1. BaSr$_2$Cr$_2$O$_8$ [C2, #5]: r2SCAN+U shifted to the HSE06 gap calculated excess of the optical onset over the energy gap 0.03 eV, direct optical absorption onset E$_{onset}$ at 10 μm⁻¹ 2.43 eV, direct contribution to the absorption coefficient at 589 nm 0.00 per μm, ideal solar conversion efficiency of a 0.5 micron thick PV cell without phonon-assisted absorption 11.0 %
2. Ca$_2$GeAs$_2$ [P2$_1$/c, #14]: r2SCAN m$_e$* 0.48 m0
3. karrooite (magnesium dititanate) [Cmcm, #63]: HSE06 calculated band-gap energy 4.5 eV [experiment: band gap 3.6 eV (298 K)]
4. NbRhGe [F-43m, #216], uniaxial [110] strain of +1%: HSE06 calculated lowest direct bandgap 1.681 eV
5. Co2AlGe2 [P-3m1]: HSE06 formation energy from the elements -0.1 eV atom⁻¹
6. IrCo [P-3m1], (10-11) surface, 6.6 Å film: HISS calculated band-gap energy 0.0 eV
7. Zr2InC MAX phase [P63/mmc]: HSE06 with spin–orbit coupling intrinsic a-axis conductivity normalised by the relaxation time τ at 300 K 440 ×10¹⁸ per Ω m s, intrinsic a-axis conductivity normalised by the relaxation time τ at 600 K 440 ×10¹⁸ per Ω m s, intrinsic a-axis conductivity normalised by the relaxation time τ at 900 K 440 ×10¹⁸ per Ω m s, intrinsic c-axis conductivity per unit relaxation time (σ$_c$/τ) at T = 300 K 71 ×10¹⁸ per Ω m s, intrinsic c-axis conductivity per unit relaxation time (σ$_c$/τ) at T = 600 K 72 ×10¹⁸ per Ω m s, intrinsic c-axis conductivity per unit relaxation time (σ$_c$/τ) at T = 900 K 73 ×10¹⁸ per Ω m s
8. amorphous In72Zn17Al11 oxide: r2SCAN+rVV10 (remark: a learned potential made the glass) mean Born effective charge of aluminum 2.81 e, mean Born effective charge of indium 3.23 e, mean Born effective charge of oxygen -2.11 e, mean Born effective charge of zinc 2.12 e
9. bcc chromium: r2SCAN (remark: The state that began with all its spins parallel has lost its moments, and lies 260 meV per spin above this order in r2SCAN, which is far less than parallel spins do in the model. So its spins don't follow the model, and none of these values can be relied on; may be wrong, to judge by measurements) antiferromagnetic transition temperature 3590 K, mean-field estimate of the ordering temperature 4860 K, paramagnetic Curie–Weiss temperature -7480 K, magnon bandwidth 932 meV, highest magnon speed 240 km/s [experiment: Néel temperature 312 K (bulk)]
10. alpha-molybdenum ditelluride: HSE06 calculated smallest direct band-gap energy E$_g$,dir 1.40 eV, calculated band gap with SOC 1.14 eV, calculated SOC-corrected minimum direct gap 1.26 eV [experiment: smallest direct gap 1.06 eV (spectroscopic ellipsometry), band gap 0.88 eV (2H, 300 K, infrared measurement at ambient conditions)]
11. F-43m SiGe(110) on F-43m ScNiBi(110): r2SCAN+rVV10 with HSE06 band edges band offset VBM(SiGe) − VBM(ScNiBi) -0.118 eV, band offset CBM(SiGe) − CBM(ScNiBi) 0.685 eV
12. CaAu$_2$P$_4$ [I4/mmm, #139]: SevenNet-0 (machine-learned potential) (remark: doubtful: it relaxed to a cell whose proportions differ from the given one's by over 8%) formation energy from the elements -0.3 eV atom⁻¹
13. ordered CdS$_{0.875}$Se$_{0.125}$ [P3m1, #156]: HSE06 calculated band-gap energy 1.7 eV
14. Al$_5$B$_2$P$_2$As$_5$ [R3m, #160], biaxial ε$_∥$ = +1%, (0001) plane: HSE06 calculated band-gap energy 1.1 eV
15. Tb$_{11}$Pd$_4$In$_9$ [Cmmm, #65]: r2SCAN total magnetic moment μ$_{tot}$ excluding 4f electrons 0.35 μB per formula unit, magnetization excluding 4f moments 0.007 T, percent spin polarization at the Fermi level excluding 4f moments 4
16. C$_{14}$H$_{15}$NO [P-1, #2]: r2SCAN+rVV10 distance to the convex hull 143 meV atom⁻¹, cohesive energy (E$_{coh}$) 4.97 eV atom⁻¹, density ρ 1.33 g/cc
17. wurtzite-stannite Cu$_2$MnSiS$_4$, (120) face, terminated by CuS over MnS and S, from the bulk band edges: r2SCAN E$_{vac}$ − E$_{CBM}$ 3.5 eV
18. NaAg$_3$Br$_4$ [I-42m, #121]: r2SCAN+rVV10 main component V$_{zz}$ of the EFG tensor at Na 0.033 ×10²¹ V/m², asymmetry parameter of the electric field gradient at Na 0.00, size of the Na NMR quadrupolar coupling C$_Q$ 0.084 MHz, highest pure quadrupole resonance frequency of sodium 0.042 MHz, main component V$_{zz}$ of the EFG tensor at Br -10.6 ×10²¹ V/m², asymmetry parameter of the electric field gradient at Br 0.09
19. In$_4$NSb$_3$ [R3m, #160], pressurized to 6 GPa: HSE06 density of states N(E) averaged over approximately E$_F$ ± 0.2 eV 0.127 states/eV per atom
20. SrPt$_2$Sn$_2$ [C2/m, #12], recoil-free γ-ray resonance absorption by tin-119: r2SCAN isomeric shift of Sn referred to CaSnO$_3$ or SnO$_2$ 1.81 mm/s, QS(Sn) -1.18 mm/s, main component V$_{zz}$ of the EFG tensor at Sn 14.2 ×10²¹ V/m², asymmetry parameter of the electric field gradient at Sn 0.11
21. pyrochlore yttrium pyrogermanate [Fd-3m, #227], temperature: 300: Boltzmann equation in r2SCAN orientation-averaged phonon thermal conductivity at 300 K from r²SCAN Boltzmann transport calculations 7.62 W m⁻¹ K⁻¹, r2SCAN BTE phonon thermal conductivity κ$_{ph}$ in the direction of poorest heat conduction at 300 K 7.62 W m⁻¹ K⁻¹, r2SCAN Boltzmann-transport lattice thermal conductivity anisotropy (highest/lowest direction) at 300 K 1.00, average relative linewidth ⟨Γ/ω⟩ at 300 K from the r2SCAN phonon Boltzmann equation 2.30 %, ratio of coherence conductivity κ$_c$ to total lattice thermal conductivity κ$_L$ at 300 K (BTE with the r2SCAN functional) 7.70 %
22. Sc$_4$Rh$_7$Ge$_6$ [Im-3m, #229], Ge–Rh antisite pair, charge: 0: r2SCAN energy required to interchange two atoms on nearby lattice sites 2.10 eV
23. K2Pb2USe6 [C2/m, no. 12]: r2SCAN+rVV10 hole effective mass along the b axis 0.64 m0, effective hole mass along a direction 2° from the a axis 0.80 m0, effective hole mass along a direction tilted 2° from the normal to the a–b plane 11 m0
24. ScCoRh$_2$C [P4/mmm, #123]: r2SCAN size of the Co NMR quadrupolar coupling C$_Q$ 24.2 MHz, highest pure quadrupole resonance frequency of cobalt 5.18 MHz, main component V$_{zz}$ of the EFG tensor at Rh 3.19 ×10²¹ V/m², asymmetry parameter of the electric field gradient at Rh 0.59, main component V$_{zz}$ of the EFG tensor at C -0.85 ×10²¹ V/m², asymmetry parameter of the electric field gradient at C 0.00